First-principles data

| formula | space group | method | calculated direct gap Eg^dir [eV] | calculated band gap including spin-orbit coupling [eV] | calculated density [g/cm^3] | ΔE vs. competing phases [meV per atom] | observed |
|---|---|---|---|---|---|---|---|
| trigonal ordered Cd0.25Zn0.75O | P3m1, #156 | hybrid DFT (HSE06) | 1.75 | 1.74 | 5.97 | 42 | Cd0.25Zn0.75O (alloy, P63mc): band gap = 2.46 eV (film, near-band-edge luminescence) |